Formula; Space group; Case; measured; Theory; Remark; Result
Ce1 Ni1 Rb1 Se3; #63; -; -; HSE; -; calculated lowest direct bandgap 1.18 eV
Li3Sc(BO3)2; P21/c; -; -; HSE; -; "calculated lowest direct bandgap 6.74 eV; calculated band gap in the presence of spin-orbit coupling 6.70 eV"
tilasite (CaMg(AsO4)F); -; -; -; HSE; -; "calculated lowest direct bandgap 6.32 eV; calculated band gap in the presence of spin-orbit coupling 6.32 eV"
O8 P2 Sb1 V1; #11; -; -; r2SCAN+U; -; "calculated lowest direct bandgap 1.70 eV; calculated band gap in the presence of spin-orbit coupling 1.61 eV"
Dy1 Te4 Tl1; #125; -; -; HSE; 4f levels left out; "calculated lowest direct bandgap 1.59 eV; calculated band gap in the presence of spin-orbit coupling 0.43 eV"
CaC2 (calcium acetylide); #71; -; -; r²SCAN; -; calculated lowest direct bandgap 2.98 eV
C8H14MgN4O8; #14; -; -; HSE; -; "calculated lowest direct bandgap 5.06 eV; calculated band gap in the presence of spin-orbit coupling 5.00 eV"
Ba1 Ca1 Pb1; #62; -; -; HSE06+D3; -; "calculated lowest direct bandgap 0.61 eV; volumetric mass density 5.84 g cm⁻³; decomposition energy (negative if stable) -49 meV atom⁻¹"
Ba1 Cd1 Ge1 S4; #43; -; band gap = 2.58 eV (orthorhombic); HSE; -; "calculated lowest direct bandgap 3.79 eV; calculated band gap in the presence of spin-orbit coupling 3.76 eV"
F7 La1 Ru1; #19; -; -; r2SCAN+rVV10; -; calculated lowest direct bandgap 0.73 eV
14H-silicon carbide; #156; -; "SiC (6H, P63mc): band gap = 3.03 eV (300 K); SiC (cubic, F-43m): smallest direct gap = 6.0 eV (300 K)"; HSE; -; "calculated lowest direct bandgap 3.90 eV; calculated band gap in the presence of spin-orbit coupling 2.69 eV"
marshite (copper iodide); -; after r2SCAN+rVV10 structural relaxation; band gap = 3.0 eV (approximate); an optimally tuned hybrid with spin-orbit coupling; -; calculated lowest direct bandgap 2.99 eV
F6 K2 Na1 Pb1; #14; -; -; r²SCAN; -; "calculated lowest direct bandgap 0.66 eV; calculated band gap in the presence of spin-orbit coupling 0.42 eV"
Ag1 Au1 Ba1 S2; #67; -; -; HSE; -; "calculated lowest direct bandgap 1.56 eV; calculated band gap in the presence of spin-orbit coupling 1.47 eV; calculated minimum vertical band gap in the presence of SOC 1.47 eV"
C2H12Br4HgN6; C2/c; -; -; HSE; -; "calculated lowest direct bandgap 4.04 eV; calculated band gap in the presence of spin-orbit coupling 3.95 eV; calculated minimum vertical band gap in the presence of SOC 3.95 eV"
zinc-blende gallium(III) arsenide; #216; -; band gap = 1.42 eV (zincblende, 300 K, spectroscopic ellipsometry); HSE; -; calculated lowest direct bandgap 1.45 eV
C3 La2 N6; #12; -; -; HSE; -; calculated lowest direct bandgap 3.83 eV
Al2 Br8 K1 Tl1; #148; -; -; HSE; -; "calculated lowest direct bandgap 5.66 eV; calculated band gap in the presence of spin-orbit coupling 4.93 eV; calculated minimum vertical band gap in the presence of SOC 4.99 eV"
Ba3 O26 Si4 Ta6; #189; -; -; HSE; -; "calculated lowest direct bandgap 4.65 eV; calculated band gap in the presence of spin-orbit coupling 4.63 eV; calculated minimum vertical band gap in the presence of SOC 4.63 eV"
Cr1 O12 W3; #1; -; -; r²SCAN; -; "calculated lowest direct bandgap 2.03 eV; calculated band gap in the presence of spin-orbit coupling 1.97 eV"
zircon-type lutetium arsenate; -; -; -; HSE; -; calculated lowest direct bandgap 5.98 eV
K1 Li1 Pa2 Se5; #140; -; -; HSE; -; calculated lowest direct bandgap 0.75 eV
Ca4 F3 O24 Pb3 Ta5 Ti3; #1; -; -; HSE; -; "calculated lowest direct bandgap 3.77 eV; calculated band gap in the presence of spin-orbit coupling 3.46 eV"
Be2InO2(PO4); C2/c; -; -; r²SCAN; -; calculated lowest direct bandgap 4.08 eV